Compound; Symmetry; Case; Theory; Remark; Result; experimental value
a-C67H33 (at.%, 2.518 g/cm3); -; -; r²SCAN+rVV10; "a learned potential made the glass; the glass is under strong stress"; "amorphous limit of thermal conductivity (Cahill–Pohl) at room temperature 2.0 W m-1 K-1; Cahill-Pohl minimum thermal conductivity at high temperature 5.3 W m-1 K-1; longitudinal elastic wave speed 13.7 km s⁻¹; transverse acoustic velocity 8.05 km s⁻¹"; -
Sr2AgAu4Al3; P-4m2, no. 115; -; r2SCAN; -; "colour parameter L* 88; CIE 1976 a* coordinate 0.00; b* (CIELAB color) 4; chroma C* 4"; -
cubic In2O3; -; complex of C incorporated on the O sublattice and Zr incorporated on the In sublattice; HSE06; "the host may rearrange around C_O–Zr_In(+5); C_O–Zr_In(+5) may not be converged; C_O(+6) may not be converged"; binding energy E_b for E_F = E_v + E_g/2 (positive if bound) -1.76 eV; -
La2NiO4; P4_2/ncm, no. 138; at 300 K; r²SCAN+U; -; "lattice contribution to the thermal conductivity 2.8 W m-1 K-1; lattice thermal conductivity without isotope scattering 2.8 W m-1 K-1; phonon thermal conductivity for a grain size of 100 nm 2.4 W m-1 K-1; lattice contribution to the thermal diffusivity 1.1 mm²/s; volumetric heat capacity at constant volume 2.57 MJ/(m³ K); anharmonic phonon line width in % of frequency (heat-capacity-weighted average) 5.0"; -
MgS; P42/mnm; -; r2SCAN; -; cell volume per atom 24 A^3/atom; MgS (Fm-3m): volume = 17.61 Å³/atom (diffraction)
TaNb4VC3; P3m1, no. 156; N incorporated on the C sublattice (next to 3 Nb and 3 V), 1 in 12; LDA; -; average DOS within approximately ±0.4 eV of the Fermi level 0.507 states/eV per atom; -
Cu2SbBr6; C2/m, no. 12; -; r²SCAN+U+rVV10; -; electronic DOS at the Fermi energy 0.38 per eV per atom; -
Ru5Ni2Si4; P3m1; -; PBEsol; -; formation enthalpy -0.4 eV per atom; -
Co2Rh4Ir5; C2/m, no. 12; -; r2SCAN; -; "principal EFG component V_zz at the Co site 2.15 ×10²¹ V/m²; absolute value of the nuclear quadrupole coupling constant of cobalt 21.9 MHz; frequency of the uppermost Co NQR line 4.67 MHz"; -
ScHf2P; Cmcm, no. 63; -; r2SCAN; -; net magnetization 0.2 μ_B/atom; -
HfTi3N2; Imma, no. 74; on the lattice of Ti3VN2; r2SCAN; -; average DOS within approximately ±0.4 eV of the Fermi level 0.415 states/eV per atom; -
SbB3O6; C2, no. 5; -; r2SCAN; -; ε(0) 10; -
Pb2TiO(SeO3)2ClF; P21; -; r2SCAN; -; "elastic constant C11 56.1 GPa; elastic constant C12 31.4 GPa; elastic constant C13 26.8 GPa; elastic constant C22 104 GPa; elastic constant C23 18.4 GPa; elastic constant C33 81.9 GPa"; -
PbZn3Ni36O40; P-1; -; HSE06; -; cell volume per atom 9 A^3/atom; -
B3 ZnO; -; -; vdW-DF2; -; cell volume per atom 13 A^3/atom; ZnO (P63mc): volume = 11.90 Å³/atom (293 K, diffraction)
Co7Rh; Fm-3m; -; r2SCAN; -; net magnetization 1.8 μ_B/atom; -